Simulation summary

| compound | space group | system | expt. | theory | remark | result |
|---|---|---|---|---|---|---|
| La3PO3 | C2/m | - | - | r2SCAN shifted to the HSE06 gap | - | long-wavelength index of refraction 2.53; high-frequency dielectric constant 6.41; refractive index n (λ = 589 nm) 3.07; birefringence in the long-wavelength limit 0.231; 589 nm birefringence 1.059; direct-transition absorption onset at α = 1 × 10⁴ cm⁻¹ 1.99 eV |
| Zr2AuAl2 | P4/mbm | - | - | DFT (r2SCAN) | - | elastic constant C11 225 GPa; elastic constant C12 95.7 GPa; elastic constant C13 77.0 GPa; elastic constant C33 197 GPa; elastic constant C44 109 GPa; elastic constant C66 87.8 GPa |
| PaSe2BrCl | P-1 | - | - | r2SCAN+rVV10 | - | first-neighbor distance r(Se–Se) 2.35 angstrom; Pa–Cl nearest-neighbor distance 2.76 angstrom; Pa–Br nearest-neighbor distance 2.91 angstrom |
| PdAu3Al2 | C2/m | - | - | DFT (r2SCAN) | - | calculated E_g^SOC 0.00 eV |
| Sr4SbBr5 | C2/m | - | - | r2SCAN+D3(BJ)-ATM | - | ε_∞ (isotropic average) 3.689; n_∞ (orientational average) 1.921 |
| orthorhombic IrSi (101)/cubic GaSb (110) stack | - | - | - | r2SCAN+rVV10 | this method failed a lab check: work of separation | separation work 1.58 J m-2 |
| Sr7Y6SF30 | R-3 | - | - | DFT (r2SCAN) | - | average Bader charge of Sr 1.74 e; average Bader charge of Y 2.37 e; average Bader charge of S -1.33 e; average Bader charge of F -0.84 e |
| Cs2HgPdCl6 | I4/mmm | - | - | r2SCAN+rVV10 | - | compression modulus 22 GPa |
| Zr3Zn4Sn2 | C2/m | - | - | DFT (r2SCAN) | - | imaginary dielectric function ε_2 (interband only) at 0.5 eV 52; imaginary dielectric function ε_2 (interband only) at 0.75 eV 40; imaginary dielectric function ε_2 (interband only) at 1 eV 32; imaginary dielectric function ε_2 (interband only) at 1.25 eV 25; imaginary dielectric function ε_2 (interband only) at 1.5 eV 23; imaginary dielectric function ε_2 (interband only) at 2 eV 18 |
| MnFe2Ni | I4/mmm | (100) facet, 3.5 Å film | - | DFT (r2SCAN) | - | electronic density of states near the Fermi level (within about 0.2 eV) 0.793 states/eV per atom; electron spin polarization in an energy window around E_F -61.49 %; maximum site-projected spin moment 4.005 Bohr magnetons |
| Sc2PSb | P6_3/mmc | - | - | hybrid DFT (HSE06) | without LO-TO splitting | maximum zone-center phonon frequency (no LO-TO splitting) 306 cm⁻¹ |
| NaCuO2 | Cmcm | - | NaCuO2 (C2/m): volume 11.45 Å³/atom (diffraction) | r2SCAN+U | - | average volume per atom 12.9 Å^3/atom |
| SbNO | I212121 | - | - | DFT (LDA) | doubtful: it relaxed to a cell whose proportions differ from the given one's by over 8% | average volume per atom 19.1 Å^3/atom |
| BaYMnSe4 | P-1 | - | - | r2SCAN+rVV10 | - | net magnetization 0.00 μB/atom |
| Sr2EuCu2GaO7 | Ima2 | at 300 K | - | DFT (r2SCAN) | - | median mean free path of heat-carrying phonons 16 nm; median velocity of the phonons responsible for heat conduction 2.7 km/s; median lifetime of heat-carrying phonons 6.6 ps |
| SrLa2Te4 | I-42d | - | - | DFT (r2SCAN) | - | ρ 6.17 g/cc; energy relative to competing phases 11 meV atom⁻¹; energy of cohesion 4.60 eV per atom |
| RhPt3Al4 | R3 | - | - | DFT (r2SCAN) | - | Rh-4d N(E_F) per eV per Rh atom 0.64; Pt-5d N(E_F) per eV per Pt atom 0.30; Al-3p N(E_F) per eV per Al atom 0.37 |
| La3Pd4 | R-3 | - | - | DFT (r2SCAN) | - | electronic density of states near the Fermi level (within about 0.4 eV) 0.579 states/eV per atom |
| Mg4LaAl3 | P4/mmm | - | - | hybrid DFT (HSE06) | - | average volume per atom 24.1 Å^3/atom |
| Sr5Zn2Al | I4/mcm | - | - | DFT (r2SCAN) | - | Sr-4d N(E_F) per eV per Sr atom 0.55; Zn-3d N(E_F) per eV per Zn atom 0.005; Al-3p N(E_F) per eV per Al atom 0.54 |
| TaS2/ML MoSe2 | - | - | - | r2SCAN+rVV10 with HSE06 band edges | this method failed a lab check: a barrier's change between two contacts, against spectra | Schottky barrier to the conduction band 1.76 eV; Schottky barrier to the valence band 0.0444 eV |
| Pm-3n V3Sn(100) on P63mc AlN(10-10) | - | - | - | r2SCAN+rVV10 | this method failed a lab check: work of separation | separation work 2.71 J m-2 |
| C10H12CoN6O6 | C2/c | - | - | r2SCAN+rVV10 | - | calculated lowest direct bandgap 1.55 eV |
| CrMo2S4 | C2/c | - | - | hybrid DFT (HSE06) | - | calculated band-gap energy 0.83 eV |